Simulation summary

With r2SCAN+D3, we obtain for rhombohedral gallium monosulfide (GaS) [R3m] a frequency of the most intense Raman mode above 50 cm⁻¹ of 190 cm-1, an absolute Raman efficiency of the dominant line at wavenumbers greater than 50 cm⁻¹ of 1888.1 10⁻⁹ per cm and steradian, a Raman efficiency summed over all non-longitudinal modes above 50 cm⁻¹ of 3205.8 10⁻⁹ per cm and steradian, an area of the most intense Raman band as a percentage of the total spectral area of 59 % and a maximum zone-center phonon frequency without the nonanalytic correction of 367 cm-1. Measurements on GaS (3-layer polytype, R3m) find a highest zone-centre phonon of 358.7 cm⁻¹ (nanostructure, Raman).